When unstrained In2Au (Fm-3m) is measured, the volume is 22.91 Å³/atom (diffraction). We ran PET-MAD-S 1.6 (machine-learned potential) on blue gold (In2Au) (+1% strain applied along the [110] axis) and found that its atomic volume is 23.7 Å^3/atom.